Simulation summary

Ga2SbP in I-42d was studied in r²SCAN+rVV10, where its net magnetic moment μ equals 0.00 μB/atom.
Within r2SCAN, tetragonal ScTi2AlN in P4/mmm is found to have a N 2p orbital occupancy per atom of 4.2 and a normalized first moment of the occupied N 2p projected density of states about EF of -5.19 eV.
Within r²SCAN+rVV10, P4/nmm NdSF(001) on P63/mmc MoS2(0001), fit 2 is found to have a work of separation W_sep of 0.298 J/m2, a shortest interatomic distance across the interface of 3.45 angstrom and an interface dipole barrier of -0.104 eV.
A fluorine atom occupying a sulfur lattice site in monoclinic RbBS3 in P2_1/c (4e site, x = 0.06, y = 0.7, z = 0.87, in the growth limit that most favours the defect) was studied in r²SCAN with HSE06 band edges (remark: further charges may be stable), where its formation energy ΔEf with the Fermi level at the center of the bandgap equals 1.13 eV.
Within r²SCAN+rVV10 with HSE06 band edges, the fluorine vacancy in monoclinic In2GaF5 in C2/c (8f (0.06, 0.31, 0.16)) is found to have a zero-phonon energy for hole capture at a centre of charge -1 of 1.58 eV, a reorganization energy for hole capture by the q = -1 defect of 1.12 eV, a mean phonon energy Eph for capture of a hole by the -1 charge state of 27 meV, a lower-bound Huang-Rhys factor for capture of a hole by the defect with charge -1 of 40.8 and a classical activation energy for non-radiative capture of a hole by the defect with charge -1 of 0.05 eV.
monoclinic NaTl2NpCl6 in C2/m was studied in HSE06, where its computed direct band gap equals 3.06 eV.
the interface between TaSi2 and AlP(001) was studied in r2SCAN, where its areal energy density of the interface equals 1.68 J/m2.
Within r²SCAN with HSE06 band edges, a nitrogen atom occupying an oxygen lattice site in cubic Zn2Ti3O8 (Wyckoff position 8c at (0.39, 0.39, 0.39), growth conditions giving the defect its lowest formation energy) (remark: further charges may be stable) is found to have a formation energy ΔEf with the Fermi level at the center of the bandgap of 2.19 eV.
Within SevenNet-0 (machine-learned potential), wolframite nickel tungsten oxide ((010) biaxial strain, ε = -1%) is found to have a strain energy per atom of 1.439 meV per atom and an average in-plane normal stress (+ tensile, − compressive) of -2.092 GPa.
Within r2SCAN, tetragonal BiHfNbO6 in P4_2nm is found to have an average Bader charge of Bi of 2.03 e, an average Bader charge of Hf of 2.74 e, an average Bader charge of Nb of 2.89 e and an average Bader charge of O of -1.28 e.
Within SevenNet-l3i5 (machine-learned potential), tetragonal Ti3Cu5 in P4/mmm is found to have an E_f of -0.11 eV/atom.
Within r2SCAN, Ba and Fe on each other's sites in BaFe2As2 in I4/mmm (charge: 0) (remark: ends as another defect, in which an exchanged atom lies far from the site that it was given) is found to have an energy cost of swapping two nearby atoms of 4.85 eV.
Within a dielectric-dependent hybrid with spin–orbit coupling, β-Ga2O3/β-Al0.5In0.25Ga1.25O3 grown on β-AlGaO3(010) (remark: this method failed a lab check: barrier for holes) is found to have a valence-band offset (β-Ga2O3 minus β-Al0.5In0.25Ga1.25O3) of -0.176 eV.
A fluorine atom occupying a sulfur lattice site in hexagonal Cs2Ni3S4 in P6_3/mmc (4f site at (1/3, 2/3, 0.65)) was studied in r²SCAN+rVV10 with HSE06 band edges, where its unpaired electron number in the q = +1 state equals 0.00, its unpaired electron number in the q = 0 state equals 1 and its unpaired electron number in the q = -1 state equals 0.00.
Experimentally, SrS (Fm-3m) has a band gap of 4.1 eV. rock-salt SrS in Fm-3m was studied in r²SCAN+D4, where its computed bandgap energy equals 2.90 eV.
Within r²SCAN+rVV10, Sn-119 Moessbauer spectrometry of rhombohedral TlSnCl3 (thallium trichlorostannate) in R-3 is found to have a chemical isomer shift of tin relative to SnO2 or CaSnO3 of 3.69 mm/s, an electric quadrupole splitting at the tin nucleus of 1.23 mm/s, a main component Vzz of the EFG tensor at Sn of -14.9 ×10²¹ V/m² and an asymmetry parameter of the electric field gradient at Sn of 0.00.
Within r²SCAN with HSE06 band edges, an aluminum atom occupying a tin lattice site in spinel tritin tetranitride (Wyckoff 16d, x = 0.5, y = 0.5, z = 0.5, at equilibrium with the competing phases the host would decompose into) (remark: further charges may be stable) is found to have a defect formation energy ΔHD,q (q = +1, EF = EV) of 2.62 eV, a defect formation energy ΔHD,q (q = 0, EF = EV) of 2.45 eV and a defect formation energy ΔHD,q (q = -1, EF = EV) of 2.72 eV.
Within mBJ, orthorhombic Bi2TeO6 in Aea2 is found to have a hole effective mass (harmonic mean over directions) of 3.349 mₑ.
tetragonal Ca2Rh3IrAs4 in P-4m2 was studied in r2SCAN, where its plasma energy ħω_p equals 3.72 eV, its rms Fermi velocity ⟨v_F²⟩^(1/2) equals 4.73 ×10⁵ m/s, its product of resistivity and mean free path equals 17.9 ×10⁻¹⁶ Ω m², its lowest plasma frequency ωp equals 1.38 eV, its maximum Drude plasma frequency equals 4.45 eV and its resistivity scaling figure of merit ρλ for the best axis equals 12.5 ×10⁻¹⁶ Ω m².
Within r2SCAN, Ba5PdAg2 in C2/c is found to have an average Bader charge of Ba of 0.96 e, an average Bader charge of Pd of -1.63 e and an average Bader charge of Ag of -1.58 e.
Mn3Cr2Si3O12 garnet was studied in r²SCAN+U shifted to the HSE06 gap, where its direct absorption edge (α = 10 μm⁻¹) equals 5.78 eV, its direct optical absorption coefficient α at λ = 589 nm equals 0.00 per μm and its ideal solar conversion efficiency of a 0.5 micron thick PV cell without phonon-assisted absorption equals 0.0 %.
Within r²SCAN+U, orthorhombic erbium manganite (absolute temperature 600 K) is found to have a lattice thermal conductivity along the a axis of 2.5 W/m-K, a b-axis lattice thermal conductivity of 3.1 W/m-K and a κph ∥ c of 2.8 W/m-K.
Within r²SCAN+rVV10 with HSE06 band edges, a magnesium atom occupying a gallium lattice site in GaSb (gallium(III) antimonide) (in the growth environment that most promotes this defect) is found to have a defect formation energy ΔHD,q (q = 0, EF = EV) of 0.78 eV and a defect formation energy ΔHD,q (q = -1, EF = EV) of 0.80 eV.
CrAsSe in Pca21 was studied in r2SCAN, where its 44 component of the elastic stiffness tensor in Voigt notation equals 53.4 GPa, its 55 component of the elastic stiffness tensor in Voigt notation equals 52.8 GPa and its 66 component of the elastic stiffness tensor in Voigt notation equals 53.4 GPa.